Computed values

Crystal, Space group, Case, measured, Functional, Remark, Result
monoclinic FeNiAs, No. 6, -, -, r2SCAN, -, elastic tensor component C46 -1.8 GPa
cubic LiCu₃MnS₄, No. 215, "neutral V_Li center, 36-atom cell", -, PBEsol+DMFT, -, maximum long-time d-shell magnetic moment in the paramagnetic phase 2.755 Bohr magnetons; largest unscreened (instantaneous) d-shell local moment 3.118 Bohr magnetons
monoclinic K₃AgF₆, No. 14, -, -, r2SCAN, -, mean combined spin moment of each Ag atom and the polarization it induces 2 Bohr magnetons
orthorhombic K₂ZrRuO₆, No. 38, -, -, r2SCAN, -, N(E) within ~0.2 eV of E_F 0.284 states/eV per atom
Au4Ga3P3, P3m1, -, -, WC, doubtful: it includes the strain energy of another functional's geometry, formation energy 0.04 eV/atom
hexagonal Bi₂Te₃, No. 194, -, Bi2Te3 (R-3m): formation enthalpy -77.4 kJ/mol (298 K), vdW-DF-cx, -, formation energy -0.20 eV/atom
tetragonal CaCuAl₃, No. 107, -, -, r2SCAN, -, 450 nm reflectance 56 %; 550 nm reflectance 58 %; 633 nm reflectance 55 %; 650 nm reflectance 53 %
trigonal Sc₂InN₃, No. 164, -2.4% biaxial strain in the (0001) plane, -, HSE06, -, computed E_g 1.91 eV
NiPtAl2, Fm-3m, -, -, r2SCAN, -, compression modulus 191 GPa
C10H24N2NiO6, C2, -, -, r²SCAN+rVV10, -, formation energy relative to the convex hull 65 meV per atom; cohesive energy of the solid 4.33 eV/atom; density 1.48 g cm⁻³
trigonal GaGeAsS, No. 156, -, -, r²SCAN+rVV10, -, computed minimum vertical gap between the valence and conduction bands 1.16 eV
cubic diamond (C), -, (Cᵢ–P_C) defect complex, -, r2SCAN, P_C–C_i(+1) is lower with its parts further apart; the host may rearrange around P_C–C_i(-1), (-1/+1) defect level above the top of the valence band 1.68 eV
YScTe, P4/nmm, "(100) surface, 6.3 Å film", -, r²SCAN+SOC, -, N(E) within ~0.2 eV of E_F 1.091 states/eV per atom
β-GaS, -, -, "refractive index 2.65 (beta, hexagonal layered, single crystal, at 1000 nm, in the basal plane, 300 K, optical transmission and reflection), refractive index 2.715 (at 633 nm)", r²SCAN+rVV10 shifted to the HSE06 gap, -, n_o(589 nm) 2.64; RI at 589 nm (along c) 2.62
triclinic NaBiGe₂Cl₈, No. 2, -, -, r²SCAN+rVV10 shifted to the HSE06 gap, -, "refractive index at 589 nm for light polarized at 47° to a 2.08; refractive index (589 nm, 37° from c) 2.19; refractive index for 589 nm light polarised at an angle of 36° to the b-axis 2.21"
VSi2 on ZnS(110), -, -, -, r2SCAN, -, interfacial energy per unit area (γ_int) 1.71 J m⁻²
triclinic HgAsP, No. 2, -, -, r²SCAN+rVV10, -, interband contribution to ε_2 at 0.5 eV 38; interband contribution to ε_2 at 0.75 eV 19; interband contribution to ε_2 at 1 eV 12; interband contribution to ε_2 at 1.25 eV 9.0; interband contribution to ε_2 at 1.5 eV 10; interband contribution to ε_2 at 2 eV 12
CoSi₂(001)/Si(001) interface (sevenfold) with interstitial H, -, 0.84×10¹⁴ per cm², -, r2SCAN, the contact is strongly strained; an idealized interface; this method failed its lab check, dopant segregation energy (interface minus Si bulk) -1.88 eV; E_seg (relative to bulk CoSi₂) -0.93 eV
MgB7, Imma, -, -, r2SCAN, -, explicit (electron-phonon) part of the temperature derivative of the energy gap at room temperature -0.39 meV/K; fixed-lattice el-ph contribution to ΔE_g(ZPR) -248 meV; fixed-lattice el-ph ΔE_g(300 K) including ZPR -315 meV
monoclinic BaSrCaAu₂, No. 12, -, -, r2SCAN, -, elastic tensor component C11 48.3 GPa; elastic tensor component C12 22.9 GPa; elastic tensor component C13 17.7 GPa; elastic tensor component C22 39.1 GPa; elastic tensor component C23 20.6 GPa; elastic tensor component C33 42.4 GPa
cubic TiIrZnAl, No. 216, holes, -, r²SCAN+SOC, "The undoped crystal's own electrons and holes change the coefficient by 10 μV/K or more up to 10¹⁹ per cm³ at 600 K and up to 10²⁰ at 900 K, and the second set's often at heavier doping and lower temperature too. Those values hang on the gap, and on giving electrons and holes the same relaxation time. HSE06 gives these bands a gap of 0.71 eV", largest ratio of power factor to scattering time at room temperature with a thermopower of at least 100 μV/K in magnitude 23 ×10¹⁰ W/(m K² s)
tetragonal SrAgZnGa₂, No. 119, -, -, GAM, -, formation energy -0.08 eV/atom
Mg3ZnO4, R-3m, -, -, r2SCAN, -, c_V(298 K) 0.753 J/g·K
tetragonal V₃PdAu, No. 107, -, -, r2SCAN, -, mean atomic volume 14.6 Å^3/atom